## Cu2SiCl6 [R3]
HSE06+D3(BJ) results
lowest zone-center optical phonon frequency (negative if imaginary): 58.54 cm⁻¹

## H8 N4 Rb1 Y1 [No. 15]
r2SCAN results
volume: 11.7 Å3/atom

## CeAuCd [P-62m]
r2SCAN results
average Ce Bader charge: 1.49 e
average Au Bader charge: -1.35 e
average Cd Bader charge: -0.13 e

## PdNi2Ga [P4/mmm]
r2SCAN results
lowest zone-center optical phonon frequency (negative if imaginary): 124.9 cm⁻¹

## YScO3 (yttrium orthoscandate) [No. 74]
r2SCAN+D3(BJ) results
volume: 12.4 Å3/atom

## Ba2GeO4 (dibarium germanate) [No. 14]
r2SCAN with HSE06 band edges results
p-type Fermi-level pinning energy relative to the valence band maximum: 1.11 eV

## Re1 S1 Te1 [No. 216]
r2SCAN results
r2SCAN band gap before spin-orbit correction: 0.24 eV

## Cu2 Hf1 S3 (100) [No. 11], 12.1 Å thick film
r2SCAN results
E_surf: 0.33 J/m^2

## Al7 Ru8 Ta3 [No. 65]
r2SCAN results
net magnetic moment μ: 0.00 μB/atom

## Ga1 Mg1 N1 O1 (100) [No. 29], 5.6 Å thick film
r2SCAN+SOC results
surface electron affinity χ: 3.04 eV

## Ge1 O4 Ta1 [No. 63]
r2SCAN results
formation energy: -2.43 eV/atom

## Heusler TaCo2Ga, -3.6% (001) biaxial strain
HSE06 results
lowest zone-center optical phonon frequency (negative if imaginary): 167.6 cm⁻¹

## Fe2Ni5Al [I4/mmm]
r2SCAN results
L*: 83
a* coordinate in CIELAB color space: -1
b*: 1
chroma C*: 1

## B1 rubidium fluoride
r2SCAN results
Raman efficiency dS/dΩ of the most intense line: 0 ×10⁻⁹ per cm per sr
total Raman scattering efficiency: 0 ×10⁻⁹ per cm per sr
average ion-clamped dielectric constant: 2.04
experiment: electronic permittivity = 1.96

## Hf1 N1 Sc1 [No. 187]
r2SCAN results
color coordinate difference a* − b*: -7.6

## F3 Fe2 O1 [No. 74]
r2SCAN+U results
d_NN(Fe–O): 1.91 Å
d_NN(Fe–F): 2.00 Å

## Ir1 K2 Na1 O4 [No. 82]
r2SCAN results
N_v at 300 K: 7.9e+20 cm⁻³
separation of the two highest valence bands in the VBM spin channel: 0.00 eV
absolute energy difference between the majority- and minority-spin VBMs: 0.90 eV

## Hf4 In1 Zr3 [No. 71]
r2SCAN results
abs. cross section per particle volume (small sphere in water, 400–700 nm): 16 μm²/μm³
abs. cross section per particle volume (small sphere in water, 700–1350 nm): 4.3 μm²/μm³

## Y2Pd4GaGe3 [P-4m2]
r2SCAN results
d_NN(Pd–Ge): 2.42 Å
d_NN(Pd–Ga): 2.51 Å
d_NN(Y–Ge): 3.19 Å

## MoTe2 [P63mc]
r2SCAN + spin-orbit coupling results
valence-band spin-splitting energy: 0.00 meV
spin splitting Δ_CB: 4 meV

## B1 Ge3 H4 N1 O8 [No. 2], free holes
r2SCAN + spin-orbit coupling results
remark: The holes are so heavy that they may hop rather than move in bands, which the calculation assumes
Seebeck coefficient (1e+18 cm⁻³ doping, 300 K): 744 uV/K
Seebeck coefficient (1e+19 cm⁻³ doping, 300 K): 546 uV/K
Seebeck coefficient (1e+20 cm⁻³ doping, 300 K): 346 uV/K
Seebeck coefficient (1e+21 cm⁻³ doping, 300 K): 140 uV/K

## SeS2 (selenium disulphide) [No. 1]
r2SCAN+rVV10 results
shear modulus: 5.9 GPa
Young's modulus E: 14.9 GPa
Poisson's coefficient ν: 0.26
density ρ: 2.81 g/cc
hydrostatic bulk modulus: 10.2 GPa
elastic anisotropy index Aᵁ: 2.4

## Cd1 Cu2 S2 Se2 Si1 [No. 5]
r2SCAN results
electron DOS mass m_de: 0.17 m_e
300 K effective density of conduction-band states N_C: 1.7e+18 cm⁻³
gap to the next-higher conduction band: 0.92 eV
hole mass: 0.99 m_e
effective hole mass for density of states calculations: 1.7 m_e
N_v at 300 K: 5.4e+19 cm⁻³

## HfGe2 (hafnium digermanide) [No. 63]
rMS-RPBEl results
electronic DOS in a window of about ±0.2 eV centered on the Fermi energy: 0.288 states/eV per atom

## Pt1 Ta5 [No. 65]
r2SCAN results
volume: 17.4 Å3/atom

## Ga1 Mg5 Sc6 [No. 65]
r2SCAN results
d_NN(Sc–Ga): 2.96 Å
d_NN(Sc–Mg): 3.02 Å

## C11H9ClCuN9 [No. 11]
r2SCAN+rVV10 results
formation energy: 0.12 eV/atom

## C49-TiSi2 on Si(001), with segregated Zr
r2SCAN results
interface energy: 1.09 J/m^2

## N3 Pu1 Y2 [No. 12]
r2SCAN results
N(E_F) with SOC: 0.47 per eV per atom

## I8 K3 Rb3 Sr1 [No. 166]
r2SCAN+rVV10 results
average electron effective mass: 0.36 m_e

## C4H6O2N2 [No. 14]
r2SCAN+rVV10 shifted to the HSE06 gap results
refractive index for 589 nm light polarised at an angle of 39° to the a-axis: 1.53
refractive index at 589 nm at 44° to the c axis: 1.73
n_b(589 nm): 1.85

## Mo1 Ta1 Te4 [No. 6]
r2SCAN+rVV10 results
volume: 26.1 Å3/atom